1. Cd2BaO3 in Pmmn, orthorhombic: DFT (r2SCAN) density 7.07 g/cm³, energy above competing phases 18 meV/atom, cohesive energy 3.89 eV/atom
2. Tc2HfSb(311) surface in Fm-3m, cubic, another cut: r²SCAN+rVV10 surface energy 2.62 J/m²
3. LiSr in Pm-3m, cubic: PET-OMat-S (machine-learned potential) energy of formation 0.03 eV per atom
4. ZnPt3MgLi in P4mm, tetragonal: HSE06, intrinsic part, bands filled at 300 K spin Hall conductivity in HSE06 278 ħ/e S/cm, spin Hall conductivity in HSE06 with the spin along its own flow 85 ħ/e S/cm
5. carobbiite (KF), at 9 GPa: DFT (PBEsol) lattice constant a 5.003 Å, density 3.082 g/cm³, mean distance to the nearest neighbour 2.501 Å, shortest distance from F to its first shell of neighbours 2.501 Å, longest distance from F to its first shell of neighbours 2.501 Å, change in volume -15.88 % [experimental value: KF (Fm-3m) at ambient pressure: a = 5.34 Å (298 K, x-ray diffraction); KF (carobbiite, Fm-3m) at ambient pressure: density 2.48 g/cm³]
6. Rh2Ca2As in Fdd2, orthorhombic: DFT (r2SCAN) shear modulus 33 GPa, Young's modulus 86 GPa
7. Zr7O9F10 in Pbam, orthorhombic: r²SCAN+rVV10 calculated least direct gap 3.44 eV
8. TlCoMn3O8 in R-3m: r²SCAN+rVV10 calculated band gap 1.39 eV
9. WTiC in R3m, rhombohedral: DFT (PBE) density of states within about 0.2 eV of the Fermi level 0.702 states/eV per atom, mean Fermi velocity 2.602 10⁵ m/s
10. α-V2O5: hybrid DFT (HSE06) calculated band gap 3.42 eV [experimental value: band gap 2.3 eV]
11. Mn2TlAsSe in I4mm: r²SCAN+rVV10 density 6.63 g/cm³, cohesive energy 3.56 eV/atom
12. Ta2Si in P-3m1: DFT (r2SCAN) resistivity times mean free path, ρλ (in the basal plane) 16.06 10⁻¹⁶ Ω m², resistivity times mean free path, ρλ (along c) 25.17 10⁻¹⁶ Ω m²
13. InAlAsSb in P3m1: DFT (r2SCAN) (remark: doubtful: it includes the strain energy of another functional's geometry) energy of formation -0.34 eV per atom
14. Ba2Mg4BiAs3 in Cm: DFT (PBEsol) shear modulus (Hill average) 30.68 GPa, Young's modulus (Hill average) 74.89 GPa, highest zone-centre vibration of the computed cell 285.0 cm⁻¹, energy of mixing from BaMg2Bi2 and BaMg2As2 in the P-3m1 structure 22.20 meV/atom, Poisson's ratio (Hill average) 0.221, longitudinal speed of sound in a polycrystal 4.238 km/s
15. BN in P-6m2, hexagonal, +3% biaxial strain in the (0001) plane, other dimensions held: GW (G0W0 from PBE) calculated smallest direct gap 5.749 eV [experimental value: BN (hexagonal (h-BN), P63/mmc): smallest direct gap 6.4 eV (film, 300 K, photocurrent spectroscopy)]
16. ordered W0.5Mo0.5Si2 in Cccm, orthorhombic: DFT (r2SCAN) density 8.13 g/cm³, energy above competing phases 37 meV/atom, states at Fermi level 0.032 per eV per atom
17. Sn2Fe3F13 in P-1, triclinic: DFT (PBE) density 3.70 g/cm³, energy above competing phases 8 meV/atom, cohesive energy 4.22 eV/atom
18. SnRu2Fe2Ti2Sb in R-3m, rhombohedral, double counting: fixed, kelvin: 600: PBEsol+DMFT at 600 K with a fixed double counting magnetic ions' share of the states at the poorer edge of the gap by DMFT, taken as 0 if there is no gap or a wide band sets it 0.0 %
19. double perovskite MoVSr2O6: hybrid DFT (HSE06) volume 12.1 Å³ per atom
20. Ir6Ce2Ge in R-3m, rhombohedral: DFT (PBE) density 15.43 g/cm³, energy above competing phases 56 meV/atom, cohesive energy 6.84 eV/atom, states at Fermi level 1.43 per eV per atom
21. W2Na2O7 in Cmc21, orthorhombic, gap: G0W0: the Bethe-Salpeter equation (on r²SCAN's bands, from G0W0's gap) calculated photon energy of the first bright exciton (counted from G0W0's gap) 4.04 eV
22. Sr3P2 in P-3m1, trigonal: DFT (r2SCAN) net moment 0.00 μB per atom
23. Ti3ThNa2O9 in Pnma, orthorhombic: DFT (r2SCAN) density 5.43 g/cm³, energy above competing phases 20 meV/atom, cohesive energy 6.42 eV/atom
24. InRh2Sc in Fm-3m, cubic: DFT (r2SCAN) volume 16.3 Å³ per atom
25. CaCdZn in P-6m2: DFT (PBEsol) energy of formation -0.28 eV per atom
26. UB2O6 in C2: r²SCAN+rVV10 density 5.25 g/cm³, cohesive energy 6.85 eV/atom [experimental value: UB2O6 (C2/c): density 5.1 g/cm³ (calculated from X-ray cell, X-ray diffraction)]
27. elpasolite Rb2KGaF6 in Fm-3m: r²SCAN, harmonic lowest optical phonon at Γ (negative if imaginary) by r2SCAN -40 cm⁻¹, highest phonon at Γ without the LO shift by r2SCAN 550 cm⁻¹, lowest phonon among the waves that double the cell (negative if imaginary) by r2SCAN -34 cm⁻¹, most imaginary phonon (negative, or 0 if there is none) by r2SCAN -40 cm⁻¹, top of the phonon spectrum by r2SCAN 550 cm⁻¹
28. CuSr2O2Cl2 in I4/mmm, tetragonal: r²SCAN linear response mean-field Néel temperature by linear response 406 K
29. gamma-CuTi-type AgZr: PET-OMAD-S (machine-learned potential) volume 19.4 Å³ per atom [experimental value: volume 19.85 Å³/atom (diffraction)]
30. SrNi4Sn2 in I4/mcm: r²SCAN+rVV10 density 7.94 g/cm³, energy above competing phases 19 meV/atom, cohesive energy 4.38 eV/atom, states at Fermi level 0.65 per eV per atom
31. Ta2NiS5 in Cmcm, orthorhombic: DFT (r2SCAN) volume 20.7 Å³ per atom
32. KMnSb in P4/nmm: DFT (r2SCAN) volume 29.6 Å³ per atom [experimental value: volume 29.00 Å³/atom (diffraction)]